Simulation summary

* ScZn2 in P6/mmm: BEEF-vdW ΔEf -0.35 eV per atom
* AgAuSe in P2₁: r²SCAN+rVV10 ΔEf -0.05 eV per atom
* C₆H₁₆GeI₂P₂ in P-1: r²SCAN+rVV10 ΔEf -0.22 eV per atom
* PtZn₂Al in P6₃/mmc: PET-OMat-S (machine-learned potential) ΔEf -0.53 eV per atom
* PbO2 in Pnma: MACE-MPA-0 (machine-learned potential) ΔEf -0.96 eV per atom; vs measured: PbO2 (β, tetragonal, P42/mnm): formation enthalpy = -276.6 kJ/mol (298 K)
* CaPtSn in P213: PET-OMat-S (machine-learned potential) ΔEf -0.76 eV per atom
* K₂CeCl₆ in C2/m: r²SCAN+rVV10 ΔEf -2.33 eV per atom
* HT-lithium cobalt oxide: B3LYP ΔEf -1.84 eV per atom; vs measured: formation enthalpy = -678.1 kJ/mol (powder, 298 K, high-temperature oxide melt drop solution calorimetry)
* melilite-type K₂CoV₂O₇: r²SCAN+U ΔEf -2.26 eV per atom
* Au2SnGeBr6 in R-3: DFT (PBEsol) ΔEf -0.44 eV per atom
* Os₂MnAl in Fm-3m: DFT (r2SCAN) ΔEf -0.33 eV per atom
* Rh3Zn4 in R-3: DFT (r2SCAN) ΔEf -0.45 eV per atom
* C₁₂H₁₉N₃O₂ in P-1: r²SCAN+rVV10 ΔEf -0.24 eV per atom
* Tm2GaTe in Cmcm: DFT (r2SCAN) ΔEf -1.13 eV per atom
* Zr₃Mn₈Al in P3m1: DFT (r2SCAN) ΔEf -0.16 eV per atom
* NbNiRu₂ in P4/mmm: DFT (r2SCAN) ΔEf -0.23 eV per atom
* SrLaPd₂P₂ in P6₃/mmc: DFT (r2SCAN) ΔEf -1.29 eV per atom
* MnRh₂B in Pnma: DFT (r2SCAN) ΔEf -0.42 eV per atom
* Ta4GeSn3 in P-43m: hybrid DFT (HSE06) ΔEf 1.50 eV per atom
* La₂Al₃Si in Pmm2: DFT (r2SCAN) ΔEf -0.64 eV per atom
* FePtSe₄ in C2/m: r²SCAN+rVV10 ΔEf -0.32 eV per atom
* AgMg2GaO4 in I-42m: RPA@r²SCAN ΔEf -2.14 eV per atom
* Hg₂Zn₂SeS₃ in C2: r²SCAN+D3(BJ)-ATM ΔEf -0.61 eV per atom
* SrIr₂In₂ in I4/mmm: AM05 ΔEf -0.24 eV per atom